Computed values

Im-3m Ta(110) on C2/c SrGa4O7(110), fit 2; r2SCAN+rVV10; shortest distance across: 2.00 Å; interface dipole: 1.87 eV
Sr4CuAuAs2 (I4mm); r²SCAN; formation energy: -0.84 eV per atom
IrSF (P3m1), at 2 GPa; evGW0@r2SCAN; theoretical band gap: 2.50 eV
C14H11ClN4O2S (P-1); r2SCAN+rVV10; electron mass (at 8° from [1−10]): 4.8 m_e; electron mass (at 3° from [110]): 8.6 m_e
Zr6CI14 (Cmce); r2SCAN+rVV10; formation energy: -1.15 eV per atom
K2UO2(C2O4)(SO4)·3H2O (P-1); r2SCAN+U; electrons per atom (filled shells, O 2p): 4.8; band centre from the valence band top (filled shells, O 2p): -3.17 eV
zinc tin phosphide (P-4m2), +0.8% biaxial strain in the (001) plane; GGA-PBEsol; lowest optical phonon at the zone centre (negative if imaginary): 79.99 cm⁻¹; mean lattice thermal conductivity at 300 K: 45.85 W/(m K); lattice thermal conductivity across the c axis at 300 K: 47.70 W/(m K); lattice thermal conductivity along the c axis at 300 K: 42.13 W/(m K); mean lattice thermal conductivity at 300 K with a single isotope of each element: 54.58 W/(m K) [experiment: unstrained ZnSnP2 (I-42d): thermal conductivity 4.2 W/(m K) (polycrystal, 300 K, flash thermal diffusivity)]
Y2ZnSe4 (Fd-3m); GW (G0W0@r2SCAN); theoretical least direct gap: 1.60 eV; quasiparticle weight at valence top: 0.77; quasiparticle weight at conduction bottom: 0.79; theoretical band gap with spin-orbit coupling: 1.46 eV; theoretical least direct gap with spin-orbit coupling: 1.46 eV